DFT results

compound  symmetry  case  theory  remark  magnetic moment [μB/atom]  experiment
tetragonal As1 Cd1 Gd1 O1  No. 129  (001) in-plane biaxial strain of -0.8%  r²SCANh  -  1.8  -
tetragonal Am1 Ce4 O10  No. 139  -  r²SCAN  -  0.3  -
tetragonal Ca2 Co1 Pt3 Si4  No. 115  -  r²SCAN  -  0.0  -
monoclinic C₆H₁₄Cl₂CuN₆O₄  No. 14  -  r²SCAN+rVV10  -  0.0  -
Ba4Ir3O10  P21/c  -  r²SCAN  -  0.1  -
monoclinic Fe1 Nb1 O6 Sr2  No. 12  +2.4% [010] uniaxial strain  r²SCAN+rVV10  not the ground state  0.5  -
tetragonal Fe2 Mo1 Ru1  No. 123  -  revTPSS  not the ground state  0.5  -
monoclinic Co4 Cu5 Ni1  No. 10  +1.6% [100] uniaxial strain  r²SCAN  -  0.8  -
orthorhombic Cu1 In2 S4  No. 74  -  r²SCAN  -  0.0  -
L12 FePt3  Pm-3m  -  mBEEF  not the ground state  1.1  Fe0.25Pt0.75 (alloy, Fm-3m): saturation moment per atom = 0.94 μB (4.2 K, magnetization)
tetragonal Al4 Co5  No. 139  -  GGA-PBEsol  -  0.5  -
tetragonal In1 Mn1 Rh2  No. 123  -  optB86b-vdW  -  1.1  -
trigonal Ge1 N2 Si1  No. 156  -  r²SCAN+rVV10  -  0.0  -
Zr3Co39Ga38  P4  -  r²SCAN  the magnetic order is undecided  0.0  -
cubic Co1 Ir1 Mg1 Zr1  No. 216  -  r²SCAN  -  0.0  -
monoclinic Al1 Sr3 Zn3  No. 12  -  r²SCAN  -  0.0  -